Calculated properties

1. Mn3Co4Al [I4/mmm]: r2SCAN lightness (L*) 77, a* coordinate in CIELAB color space -5
2. Pnma MoGe2(001) on P63/mmc Ti3SiC2(0001): r2SCAN+rVV10 work of interfacial separation 3.85 J m⁻², shortest interfacial contact distance 2.51 Å, work function of MoGe$_{2}$ minus that of Ti$_{3}$SiC$_{2}$ -0.55 eV
3. Pd2CrO6 [P-1], (01-1) surface, ending in 3 O over Pd2Cr: r2SCAN+rVV10 local magnetic moment of the topmost Cr atoms 1.77 Bohr magnetons
4. MoN on top of H-terminated diamond(100): r2SCAN with HSE06 band edges (remark: this method failed its lab check) Φ$_{Bn}$ 4.88 eV, Φ$_{Bp}$ 0.42 eV
5. Mg3Ag7Ga2 [I4/mmm]: r2SCAN nearest-neighbour bond length d(Ag–Ga) 2.84 Å, nearest-neighbour bond length d(Mg–Ag) 2.85 Å, nearest-neighbour Ag–Ag distance 2.91 Å
6. trigonal Sr$_{3}$ScTi$_{2}$O$_{9}$ [#164]: PBEsol cell parameter a 5.589 Å, unit-cell parameter c 6.856 Å
7. rhombohedral Ca$_{2}$Ni$_{15}$Zn$_{2}$ [#166]: r2SCAN ρ × λ (worst axis) 14.8 ×10⁻¹⁶ Ω m², spin polarization of the current 56 %
8. monoclinic RbB$_{3}$N$_{2}$H$_{12}$ [#14]: HSE06 calculated energy gap 7.5 eV
9. cubic Ge(110) with a body-centered cubic W(110) overlayer: r2SCAN+rVV10 (remark: this method failed a lab check: work of separation) work of interfacial separation 3.67 J m⁻²
10. B20 CoGe [#198], -2.4% biaxial strain in the (001) plane: HSE06 calculated energy gap 0.0 eV [experiment: unstrained CoGe (P213): band gap = 0 eV (metallic, no gap)]
11. rhombohedral LiMn$_{3}$Br$_{8}$ [#166]: HSE06 max. abs. magnetic moment per Mn atom (within atomic spheres) 4.43 Bohr magnetons
12. RhIr3ZnB3 [Pmmm, no. 47]: r2SCAN nearest-neighbour bond length d(Ir–B) 2.11 Å, nearest-neighbour bond length d(Rh–B) 2.20 Å, nearest-neighbour bond length d(Rh–Zn) 2.71 Å, nearest-neighbour bond length d(Ir–Zn) 2.79 Å